Nd₃SbO₇ [Cmcm] was studied in DFT (r2SCAN), where its elastic constant (C44) equals 67.9 GPa, its elastic constant (C55) equals 104 GPa and its elastic constant (C66) equals 79.3 GPa.
Within r2SCAN+rVV10, Cs2SiSeS2 [C2/m] is found to have a hole mass (along b) of 1.2 m_e, a hole mass (at 13° from [101]) of 3.1 m_e and a hole mass (at 10° from [10−1]) of 4.4 m_e.
Nb₂AlC MAX phase [P6₃/mmc] was studied in DFT (r2SCAN), where its bulk modulus equals 186 GPa. Experimentally, it has a bulk modulus of 208 GPa (powder, synchrotron X-ray diffraction in diamond-anvil cell).
Within r2SCAN + SOC, p-type carriers in CaTi(SO₄)₃ [R3c] (remark: The holes are so heavy that they may hop rather than move in bands, which the calculation assumes) is found to have a highest power factor over relaxation time (300 K) of 6.5 ×10¹⁰ W/(m K² s), a highest power factor over relaxation time (600 K) of 5.3 ×10¹⁰ W/(m K² s) and a highest power factor over relaxation time (900 K) of 4.8 ×10¹⁰ W/(m K² s).
Sr₃Pd₃Ga₈ [Immm] was studied in DFT (r2SCAN), where its unscreened plasma energy of free electrons equals 3.54 eV, its least unscreened plasma energy over polarisations equals 3.27 eV, its lowest plasmon equals 12.98 eV, its plasmonic quality −ε1/ε2 at 633 nm equals 0.09, its sunlight absorbed by an opaque piece equals 41 % and its daylight through a 10 nm film equals 20 %.
kesterite Ag2ZnGeS4 [I-4] (temperature: 300) was studied in Boltzmann equation in PET-MAD, on a structure that the potential relaxed and DFT didn't, where its share of the lattice thermal conductivity that is tunnelling between modes at 300 K by the Boltzmann equation in a learned potential equals 18.79 %, its share of the heat-carrying phonons' scattering that is by four-phonon collisions at 300 K by the Boltzmann equation in a learned potential equals 30.4 %, its free path beyond which half of the heat is carried at 300 K by the Boltzmann equation in a learned potential equals 8.4 nm, its lattice thermal conductivity along a at 300 K by the Boltzmann equation in a learned potential equals 0.72 W/(m K), its lattice thermal conductivity along b at 300 K by the Boltzmann equation in a learned potential equals 0.72 W/(m K) and its lattice thermal conductivity along c at 300 K by the Boltzmann equation in a learned potential equals 0.64 W/(m K).
Rb₂SiAs₂ [Ibam] was studied in r2SCAN+rVV10 and r2SCAN, where its electron Frohlich coupling equals 1.77, its electron polaron binding equals 33 meV, its electron polaron mass equals 1.0 m_e, its hole Frohlich coupling equals 1.97, its hole polaron binding equals 37 meV and its hole polaron mass equals 1.3 m_e.
Within DFT (r2SCAN), ZrCoZn₃ [P2₁/m] is found to have a states at the Fermi level of 0.49 per eV per atom.
F_S in CdZnS₂ [P4̄m2] (in the growth that favours it most) was studied in r2SCAN with HSE06 band edges, where its formation energy with Fermi level at valence band top (charge +1) equals -0.50 eV and its formation energy with Fermi level at valence band top (charge -1) equals 3.37 eV.
Within DFT (r2SCAN), LaAu₄As [F4̄3m] is found to have a shear modulus of 18.5 GPa, a Young's modulus of 52.7 GPa, a Poisson ratio of 0.42, a density of 13.3 g/cm³, a hydrostatic bulk modulus of 114 GPa and a universal anisotropy index of 0.03.
AgZnVO4 [I-4] was studied in hybrid DFT (HSE06), where its electronic permittivity equals 3.53, its refractive index equals 1.88, its birefringence equals 0.078, its reflectance below the gap equals 0.093 and its electronic polarisability equals 11.7 Å³ per formula unit.
Within HSE06 + SOC, holes in CsBrF6 [R-3] (remark: The holes are so heavy that they may hop rather than move in bands, which the calculation assumes) is found to have a Seebeck coefficient at 600 K (doping 1e+18 per cm³) of 830 μV/K, a Seebeck coefficient at 600 K (doping 1e+19 per cm³) of 631 μV/K, a Seebeck coefficient at 600 K (doping 1e+20 per cm³) of 432 μV/K and a Seebeck coefficient at 600 K (doping 1e+21 per cm³) of 231 μV/K.
Nb₂RuAu [P4/mmm] was studied in DFT (r2SCAN), where its permittivity at 633 nm (ε1) equals -4.8 and its permittivity at 633 nm (ε2) equals 33.
Within r2SCAN+U, Sr₃La₂CoFe₄O₁₅ [R3̄m] (remark: has imaginary modes) is found to have a most imaginary phonon frequency of -109 cm-1.
Within DFT (r2SCAN), Ta₂Mo [I4/mmm] is found to have a mean interband ε2 from 800 to 2500 nm of 30.
Within r2SCAN + SOC, Nb2Rh2GaSb [I-42d] (remark: The undoped crystal's own electrons and holes change the coefficient by 10 μV/K or more up to 10¹⁸ per cm³ at 600 K and up to 10¹⁹ at 900 K, and the second set's often at heavier doping and lower temperature too. Those values, of which some even have their sign reversed, hang on the gap, and on giving electrons and holes the same relaxation time. HSE06 gives these bands a gap of 0.91 eV) is found to have a undoped conductivity over relaxation time (a, 300 K) of 0.00011 ×10¹⁸ per Ω m s, a undoped conductivity over relaxation time (a, 600 K) of 0.049 ×10¹⁸ per Ω m s, a undoped conductivity over relaxation time (a, 900 K) of 0.51 ×10¹⁸ per Ω m s, a undoped conductivity over relaxation time (c, 300 K) of 3.8e-05 ×10¹⁸ per Ω m s, a undoped conductivity over relaxation time (c, 600 K) of 0.022 ×10¹⁸ per Ω m s and a undoped conductivity over relaxation time (c, 900 K) of 0.25 ×10¹⁸ per Ω m s.
Within DFT (r2SCAN), Sc₄TiZn₅ [P4/mmm] is found to have a mean field temperature of 128 K, a magnon bandwidth of 116 meV and a fastest magnon speed of 39 km/s.
Within r2SCAN+rVV10, Ge₀.₂₅S₀.₇₅ glass (remark: a learned potential made the glass) is found to have a harmonic heat capacity (500 K) of 0.562 J/(g K) and a harmonic heat capacity (600 K) of 0.570 J/(g K).
Within DFT (r2SCAN), Ca₅As₃F [I4/mcm] is found to have a strongest infrared line of 76 cm-1, a strongest infrared line's intensity of 574 km/mol, a total infrared intensity of 3774 km/mol and a highest polar longitudinal frequency of 365 cm-1.
Sr2Cu3O5 [Cmmm] was studied in DFT (r2SCAN), where its vibrational free energy (50 K) equals 52 meV/atom, its vibrational free energy (100 K) equals 50 meV/atom, its vibrational free energy (200 K) equals 39 meV/atom, its vibrational free energy (298 K) equals 18 meV/atom, its vibrational free energy (600 K) equals -83 meV/atom and its vibrational free energy (1000 K) equals -274 meV/atom.
Within r2SCAN+rVV10, CsLiPuCl5 [C2/c] is found to have a volume of 32.0 Å³/atom.
Bi₃SbSe₆ [R3m] was studied in DFT (LDA), where its energy of formation equals -0.34 eV/atom.
W₃MoSe₄Te₄ [P6̄m2] was studied in rev-vdW-DF2, where its theoretical widest gap near the Fermi level equals 0.497 eV and its theoretical gap between filled and empty levels equals 0.497 eV.
Within DFT (r2SCAN), Cu₆As [R3̄m] is found to have a width of hyperbolic range of 0.00 eV and a mean interband ε2 from 800 to 2500 nm of 28.